First-principles data

Formula & Space group & Case & Theory & Remark & Result & observed \\
\hline
orthorhombic Ga$_2$Al$_2$Sb$_2$O$_9$ & Pbam & - & r2SCAN & - & root-mean-square displacement of Ga along one axis at 298 K 0.064 Å; root-mean-square displacement of Al along one axis at 298 K 0.064 Å; root-mean-square displacement of Sb along one axis at 298 K 0.068 Å; root-mean-square displacement of O along one axis at 298 K 0.088 Å & - \\
Zr2Ru3Sb2 & R3m & - & r2SCAN & - & specific heat at constant volume at 298 K 0.225 kJ/(kg K) & - \\
B1 CeN & - & - & r2SCAN+rVV10 & - & cell volume per atom 16.2 Å3/atom & volume = 15.73 Å³/atom (diffraction) \\
ilmenite-type NaNbO$_3$ & R$\bar{3}$ & - & r2SCAN & - & r2SCAN band gap before spin-orbit correction 4.57 eV & NaNbO3 (orthorhombic perovskite, Pbcm): band gap = 3.45 eV \\
monoclinic C$_{36}$H$_{38}$N$_4$O$_2$ & C2 & - & r2SCAN+rVV10 & - & average Bader volume per C atom 9.8 Å3; average Bader volume per H atom 6.7 Å3; average Bader volume per O atom 14.2 Å3; average Bader volume per N atom 14.1 Å3 & - \\
orthorhombic Li(NH$_3$)I & Cmc2$_1$ & - & r2SCAN+rVV10 shifted to the HSE06 gap & - & optical absorption edge at 1 μm⁻¹ (direct transitions only) 5.31 eV; theoretical offset of the absorption onset above the band gap 0.06 eV; optical absorption edge at 10 μm⁻¹ (direct transitions only) 5.99 eV; direct absorption coefficient at 589 nm 0.00 per μm; ideal solar conversion efficiency of a 0.5 micron thick PV cell without phonon-assisted absorption 0.0 % & - \\
Sc4AuZn3 & P4/mmm & - & r2SCAN & - & unscreened Drude plasma frequency ħω_p 3.21 eV; lowest unscreened intraband plasma energy over electric-field directions 3.11 eV; lowest bulk plasmon energy 12.94 eV; Q$_{LSP}$ (−ε′/ε″) at 633 nm 0.00; α$_s$ (opaque sample) 47 %; daylight transmittance of a 10 nm film 33 % & - \\
triclinic NaNp$_2$F$_8$ (sodium neptunium fluoride) & P$\bar{1}$ & - & r2SCAN+U & - & average Na Bader charge 0.92 e; average Np Bader charge 2.65 e; average F Bader charge -0.78 e & - \\
Bi2CuMnS5 & Cmc21 & - & r2SCAN & - & average Bader volume per Bi atom 23.6 Å3; average Bader volume per Cu atom 13.0 Å3; average Bader volume per Mn atom 10.6 Å3; average Bader volume per S atom 25.5 Å3 & - \\
SrCd2As2 & P-3m1 & - & HSE06 with spin–orbit coupling & - & intrinsic conductivity per unit relaxation time (σ/τ) at T = 600 K 0.00066 ×10¹⁸ per Ω m s; intrinsic conductivity per unit relaxation time (σ/τ) at T = 900 K 0.020 ×10¹⁸ per Ω m s & - \\
trigonal Ti$_5$V$_7$ intermetallic & P$\bar{3}$m1 & (10$\bar{1}$0) surface, 12.9 Å film & HSE12s & - & theoretical energy band gap 0.00 eV & - \\
rhombohedral AuIn$_2$Sn intermetallic & R$\bar{3}$m & - & PBEsol & - & ρ 8.89 g cm⁻³; energy relative to the most stable decomposition products 57 meV per atom; N(E$_F$) 0.36 per eV per atom & - \\
orthorhombic Hf$_4$InGe (hafnium indium germanide) & Cmmm & - & r2SCAN & - & ρ 12.15 g cm⁻³; mean nearest-neighbour distance 2.962 Å; length of lattice vector a 4.989 Å; length of lattice vector b 9.922 Å; lattice constant c 4.978 Å; average nearest-neighbor distance at the 14-coordinate Ge site 3.181 Å & - \\
K2SrTiO4 & Pmn21 & - & r2SCAN with spin–orbit coupling & - & SOC-induced valence-band spin splitting 0.00 meV; spin splitting of the conduction band 0.00 meV & - \\
monoclinic MgTeO$_4$ & P2/c & point defect Mg$_{Te}$ & r2SCAN with HSE06 band edges & further charges may be stable & transition level ε(0/-1) measured from the VBM 1.49 eV; transition level ε(0/-1) measured down from the CBM 2.13 eV; transition level ε(-1/-2) measured from the VBM 2.19 eV; transition level ε(-1/-2) measured down from the CBM 1.42 eV & - \\
rhombohedral Sr$_4$Se$_3$ (strontium selenide) & R$\bar{3}$m & - & r2SCAN+rVV10 & - & bulk modulus B 35 GPa & - \\